Formula & Symmetry & measured & Method & Result \\
\hline
ordered AlP0.5Sb0.5 & P-4m2 & - & GW (G0W0 from LDA) & calculated band gap 1.05 eV \\
CsKSn2P2 & P63/mmc & - & r2SCAN meta-GGA & calculated Kane energy of the transition across the least direct gap 1.56 eV \\
TlCuMnS2 & Cccm & - & r²SCAN linear response & magnon bandwidth by linear response 128 meV; magnon speed by linear response 56.1 km/s \\
Cs2AgSbF11 & P1 & - & r2SCAN meta-GGA & density 4.26 g/cm³; energy above competing phases 36 meV/atom; cohesive energy 3.35 eV/atom \\
Ra2H & P3m1 & - & r²SCAN+rVV10 & volume 45.1 Å³ per atom \\
In2NP & P-4m2 & - & PET-OMAD-S (machine-learned potential) & energy of formation 0.03 eV per atom \\
Cu2MgZrSe4 & I-42m & - & DFT (PBE) & density 4.72 g/cm³; cohesive energy 3.92 eV/atom \\
Mg2IrPt2Zn & P4/mmm & - & r2SCAN meta-GGA & energy of formation -0.63 eV per atom \\
CdZn2SSe2 & I-4m2 & - & DFT (PBEsol) & lowest optical phonon at the zone centre (negative if imaginary) 49.61 cm⁻¹ \\
BaYb4O5 & C2/m & - & r2SCAN meta-GGA & density 10.13 g/cm³; energy above competing phases 45 meV/atom; cohesive energy 5.48 eV/atom \\
rutile MgF2 & P42/mnm & band gap = 12.4 eV (reflectance) & GW (G0W0 from PBE) & calculated band gap 11.38 eV \\
ordered TlI0.75Br0.25 & Im-3m & - & r²SCAN+rVV10 & density-of-states mass of the electrons 0.86 mₑ; electron mass in the lightest direction 0.36 mₑ; electron mass in the heaviest direction 0.36 mₑ; electrons' distance to the next band at their edge 0.00 eV; density-of-states mass of the holes 1.46 mₑ; hole mass in the lightest direction 0.59 mₑ \\